Measured properties

According to lab measurements, PrOBr (P4/nmm, 6 atoms per cell) has a unit-cell volume of 124.1 Å³.
According to lab measurements, U3Sb4Ni3 (I-43d, 40 atoms per cell) has a unit-cell volume of 828.7 Å³.
In the laboratory, FeGe (P213, 8 atoms per cell, diffraction) shows a unit-cell volume of 103.1 Å³.
According to lab measurements, PtS (cooperite, P42/mmc, Z = 2) has a unit-cell volume of 73.29 Å³.